{"formula": "TiRuRhAl", "sg": "P4mm", "xc": "r²SCAN", "lowest optical phonon at the zone centre (negative if imaginary) [cm⁻¹]": 155.4, "mean linear thermal expansion coefficient at 300 K [10⁻⁶/K]": 7.025, "thermal expansion coefficient across the c axis at 300 K [10⁻⁶/K]": 6.838, "thermal expansion coefficient along the c axis at 300 K [10⁻⁶/K]": 7.400, "mean Grüneisen parameter at 300 K": 1.751, "heat capacity at constant pressure at 300 K [J/(mol K)]": 90.56}
{"formula": "CdAlBiSe", "sg": "R3m", "xc": "r²SCAN", "lowest optical phonon at the zone centre (negative if imaginary) [cm⁻¹]": 37.00, "mean linear thermal expansion coefficient at 300 K [10⁻⁶/K]": 6.840, "thermal expansion coefficient across the c axis at 300 K [10⁻⁶/K]": 7.264, "thermal expansion coefficient along the c axis at 300 K [10⁻⁶/K]": 5.991, "mean Grüneisen parameter at 300 K": 0.747, "heat capacity at constant pressure at 300 K [J/(mol K)]": 94.64}
{"formula": "Ir2Si", "sg": "Fm-3m", "xc": "r²SCAN", "lowest optical phonon at the zone centre (negative if imaginary) [cm⁻¹]": 160.4, "mean linear thermal expansion coefficient at 300 K [10⁻⁶/K]": 6.105, "mean Grüneisen parameter at 300 K": 1.967, "heat capacity at constant pressure at 300 K [J/(mol K)]": 69.57, "entropy at 298.15 K [J/(mol K)]": 92.31, "experiment": "Ir2Si (Pnma): linear thermal expansion coefficient 9.37 10⁻⁶/K (powder, 298 to 1373 K, high-temperature X-ray diffraction)"}
{"formula": "BaBeSi", "sg": "Pnma", "xc": "r²SCAN", "lowest optical phonon at the zone centre (negative if imaginary) [cm⁻¹]": 47.44, "mean linear thermal expansion coefficient at 300 K [10⁻⁶/K]": 11.90, "mean Grüneisen parameter at 300 K": 1.022, "heat capacity at constant pressure at 300 K [J/(mol K)]": 66.03, "entropy at 298.15 K [J/(mol K)]": 94.35}